Simulation summary

Calculations on H2O2Zn (P21, monoclinic) with rev-vdW-DF2 yield a calculated density of 3.82 g cm⁻³ and an energy relative to competing phases of 46 meV/atom. As measured, H2O2Zn (orthorhombic, P212121) has a density of 3.05 g/cm³ (298 K).

With r2SCAN, we obtain for Co3Y (C2/m, monoclinic) a net magnetic moment μ of 1.04 μB per atom. Measurements on Co3Y (R-3m) find a net moment of 0.45 μB/atom (by vibrating-sample magnetometry, on a powder).

With r2SCAN+rVV10, we obtain for BaSn3Sb2 (P-3m1) a calculated density of 6.70 g cm⁻³, a crystal binding energy relative to isolated atoms of 3.37 eV atom⁻¹ and a D(EF) of 0.419 per eV per atom.

With r2SCAN, we obtain for Li21Nb3Rh2Te4 (P4/nmm, tetragonal) (wavelength: 633, thickness: 10) a lowest principal plasma energy of 0.00 eV, a median-to-maximum ratio of the plasma frequencies along the three principal axes of 1, a reflectivity at 633 nm of 50 %, a −Re(ε)/Im(ε) at a wavelength of 633 nm of 0.73, a lightness in CIE L*a*b* colour space of 64 and a CIELAB a* of 15.

Calculations on CuMg2 (Pnma, orthorhombic) with r2SCAN+rVV10, from the optical spectrum yield a free-carrier plasma energy of 7.08 eV.

With PBEsol, we obtain for Pb3SnTe4 (Pm-3m, cubic) an average volume per atom of 32.8 A^3/atom.

With r2SCAN, of the electrons alone, at long wavelengths, we obtain for AlAuGeTe3 (R3m, rhombohedral) a birefringence of 0.881 and an optical refractive index of 4.731.

Calculations on a slab cut parallel to the (11-20) plane of InN (about 7 Å thick, with Al for the outermost In) with PBE yield a conduction band minimum below the vacuum level of 4.40 eV.

Calculations on BaSe·2H2O (P4mm, tetragonal) with r2SCAN+rVV10 yield a calculated density of 3.91 g cm⁻³, an energy relative to competing phases of -16 meV/atom and a crystal binding energy relative to isolated atoms of 3.91 eV atom⁻¹.

With r2SCAN+rVV10, we obtain for LiTe3 (Im-3m) a calculated density of 5.71 g cm⁻³, an energy relative to competing phases of 7 meV/atom, a crystal binding energy relative to isolated atoms of 2.72 eV atom⁻¹ and a D(EF) of 0.32 per eV per atom. In the lab, LiTe3 (trigonal, P-3c1) shows a density of 5.53 g/cm³ (X-ray density).

Calculations on In2La (P63/mmc, hexagonal) (on the lattice of SrIn2) with PW91 yield a calculated E_gap of 0.00 eV.

Calculations on zinc-blende SZn (F-43m, cubic) with PBEsol on HSE06 bands with spin–orbit coupling yield a mean mobility of electrons over crystal directions at room temperature of 459.9 cm²/(V s), an average electron mobility μe parallel to the strain plane at room temperature of 459.9 cm²/(V s), a μe at room temperature (⊥ strained plane) of 459.9 cm²/(V s), a direction-averaged hole drift mobility at room temperature of 48.09 cm²/(V s), a μh (strain-plane average, 300 K) of 48.09 cm²/(V s) and a hole mobility perpendicular to the strained plane at room temperature of 48.09 cm²/(V s). In experiments on it, the electron mobility is 165 cm²/(V s) (cubic, -43m, 300 K, undoped) and the hole mobility is 10 cm²/(V s) (cubic, 298 K).